Computed values

rubidium potassium platinum carbide (RbK3Pt2C4) [P21/m, monoclinic] by r2SCAN+rVV10 → volume per atom 23.8 A^3/atom
ZnGeN2 [R-3m] by LDA (remark: doubtful) → static dielectric constant 52.5
rhombohedral GeSe [R3m], sheet, 1 layer by LDA → cleaving energy 0.58 J/m^2
SnSb2Se5 [C2/m, monoclinic] by HSE06+D3 → calculated direct band gap 1.11 eV, density 6.24 g cm⁻³
strontium gold silicide (SrAu2Si2) [I4/mmm, tetragonal] by r2SCAN → volume per atom 19.9 A^3/atom; vs experiment: volume 19.36 Å³/atom (diffraction)
GdCo4B4 [P42/n] by r2SCAN → total magnetic moment per atom 0.00 μ_B/atom
Hf2MoC2N [I4mm] by PBEsol → enthalpy of formation -0.99 eV per atom
gamma-CuCl by PBE → conduction-band effective mass 0.22 m_0; vs experiment: electron mass 0.43 m_e (experimental value from a literature table)
orthorhombic Ga2Se3 by the Wannier-Mott model (on r2SCAN's masses and permittivity) → exciton radius in the hydrogenic Wannier-Mott model 27.2 Å, Wannier–Mott exciton Rydberg energy Ry* 0.039 eV
Pb2AuI7 [P-1] by HSE06 → calculated direct band gap 1.51 eV
SrMg3O4 [Pm-3m] by PBEsol → θD from elastic constants 686.8 K
Hf2NiPt5 [P-62m] by r2SCAN → enthalpy of formation -1.03 eV per atom